- hexagonal GeInNi₃Zn [P6̄m2], no spin: r2SCAN formation energy -0.23 eV/atom
- orthorhombic H₂O₂Pb [Pnnm]: HSE06 computed least direct gap 3.69 eV
- orthorhombic Ag₂HgS₂ [Pnnm]: r2SCAN+D4 density 7.00 g/cm³, energy above competing phases 46 meV/atom; vs expt.: Ag2HgS2 (imiterite, P21/c): density = 7.846 g/cm³ (calculated from cell, X-ray)
- monoclinic BrF₅Pb₂Sn [Cm]: r2SCAN+rVV10 net magnetic moment 0.00 μB/atom
- wurtzite CSi, at 10 GPa: GFN1-xTB (tight binding) volume 10.8 Å³/atom; vs expt.: CSi (P63mc) at ambient pressure: volume = 10.34 Å³/atom (diffraction)
- rhombohedral ordered Hg₀.₅Zn₀.₅Te [R3m], on the lattice of CdZnTe2: PW91 computed band gap 0.00 eV
- trigonal Al₃CuPt [P3m1], on the lattice of CoCuAl3: PBE density of states within about 0.2 eV of the Fermi level 0.203 states/eV per atom
- trigonal BeCdTe₃Zn [P3m1]: PBEsol elastic constant C13 30.58 GPa, elastic constant C33 98.04 GPa, elastic constant C44 19.10 GPa, Poisson's ratio (Hill average) 0.305, longitudinal speed of sound in a polycrystal 3.710 km/s, transverse speed of sound in a polycrystal 1.967 km/s
- NbVNi [R-3m]: r2SCAN density 8.08 g/cm³, energy above competing phases 0 meV/atom, cohesive energy 5.43 eV/atom, states at Fermi level 0.90 per eV per atom
- CeIr2B2 [Fddd]: r2SCAN largest atomic moment 0.96 μB, magnetisation 0.17 T, size of the spin polarisation at Fermi level 29 %, lead of parallel spins over the best other order 3 meV per magnetic atom
- orthorhombic Li₂ScTa [Pmm2], -0.75% uniaxial strain along [100]: PET-MAD-S 1.6 (machine-learned potential) energy relative to the unstrained cell 0.415 meV/atom, uniaxial stress, positive in tension -0.937 GPa
- trigonal Cd₂CeF₄O₂ [P3̄m1]: the Bethe-Salpeter equation (on r2SCAN's bands) binding energy of the lowest singlet exciton by the Bethe-Salpeter equation 1.264 eV, height of the first bright exciton above the lowest singlet 103 meV, total oscillator strength of the first bright exciton 0.76 per nm³, best-polarised oscillator strength of the first bright exciton 1.1 per nm³, height of the lowest singlet exciton above the lowest triplet 174.5 meV
- tetragonal CdCu₂O₂ [I4₁/amd]: a calculation of effective masses (r2SCAN on HSE06's structure, without spin-orbit coupling) mean hole mass 3.77 mₑ, density-of-states mass of the electrons 0.96 mₑ, electron mass in the lightest direction 0.50 mₑ, electron mass in the heaviest direction 1.30 mₑ, electrons' distance to the next band at their edge 1.05 eV, density-of-states mass of the holes 5.03 mₑ
- tetragonal F₇K₂Mg₂Rb [I4/mmm]: r2SCAN density 3.36 g/cm³, energy above competing phases 8 meV/atom, cohesive energy 4.46 eV/atom
- monoclinic KO₃ [P2₁]: r2SCAN density 2.31 g/cm³, energy above competing phases 48 meV/atom, cohesive energy 3.01 eV/atom
- L1₀-ordered AgAu: r2SCAN density 14.57 g/cm³, energy above competing phases -8 meV/atom, cohesive energy 3.21 eV/atom, states at Fermi level 0.26 per eV per atom